Crystal & Symmetry & Case & expt. & Theory & Remark & Result \\
\hline
amorphous Se0.55Ge0.33As0.12 & - & - & - & r²SCAN+rVV10 & a learned potential made the glass; this method failed its lab check; its conductivities tend to be low & thermal conductivity at 300 K from Allen-Feldman theory 0.166 W/(m·K); thermal diffusivity (300 K) 0.121 mm²/s \\
PbMg2SeTe2 & #8 & - & - & optB86b-vdW & doubtful: it includes the strain energy of another functional's geometry & E_form -0.72 eV atom⁻¹ \\
AgSn4Te5 & #139 & - & - & r²SCAN+rVV10 & metallic, and in good metals electrons carry most of the heat & Pugh ratio (K/G) 2.23; compressional wave velocity 3.41 km s⁻¹; transverse sound velocity 1.81 km s⁻¹; average sound velocity 2.02 km s⁻¹; Debye temperature TD 194 K; minimum lattice thermal conductivity κ_min 0.41 W/(m·K) \\
Sr3Ir7Zn2 & #166 & - & - & DFT (r2SCAN) & - & DOS at EF 0.65 per eV per atom \\
Sr4Hf3Si(BO3)8 & R-3 & - & - & DFT (r2SCAN) & - & calculated energy band gap 5.62 eV \\
(101)-oriented V2AsSe surface & #11 & - & - & learned potential, on a structure that it relaxed and DFT didn't & - & ΔE_C* (MLFF energy and relaxation, not DFT-relaxed) 2.83 eV; ΔE_O* (MLFF energy and relaxation, not DFT-relaxed) -0.96 eV; carbon adsorption energy minus oxygen adsorption energy from a machine-learning force field (MLFF), on an MLFF-optimised structure not optimised by DFT 3.79 eV \\
Y3Ni4Si4 & Immm & - & - & DFT (r2SCAN) & - & CIELAB lightness 75; a* value 0.00; CIE 1976 b* coordinate 15; C*ab 15 \\
RhGeO4 & #109 & - & - & DFT (r2SCAN) & - & principal EFG component Vzz at the Rh site -7.27 ×10²¹ V/m²; asymmetry parameter of the electric field gradient at Rh 0.10; principal EFG component Vzz at the Ge site -2.94 ×10²¹ V/m²; asymmetry parameter of the electric field gradient at Ge 0.08; absolute value of eQV_zz/h at the germanium nucleus 13.9 MHz; highest NQR transition frequency for Ge 2.32 MHz \\
Mg3CdO4 & #47 & negative charge carriers (e⁻) & - & HSE06 + SOC & - & largest ratio of power factor to scattering time at 300 K 2.3 ×10¹⁰ W/(m K² s); largest ratio of power factor to scattering time at 600 K 6.4 ×10¹⁰ W/(m K² s); largest ratio of power factor to scattering time at 900 K 12 ×10¹⁰ W/(m K² s) \\
H-LaBO3 & #11 & - & volume 12.86 Å³/atom (diffraction) & DFT (r2SCAN) & - & mean atomic volume 12.9 Å³/atom \\
Sr2NiPt & #38 & - & - & DFT (r2SCAN) & - & ρλ product along the least favorable axis 62.9 ×10⁻¹⁶ Ω m² \\
IrVSe4 & #8 & - & - & r²SCAN+rVV10 & - & exfoliation energy (E_exf) 22.6 meV Å⁻²; layer exfoliation energy (ΔE_exf) 76 meV/atom; vacuum level difference between the two sides of the monolayer 0.02 eV \\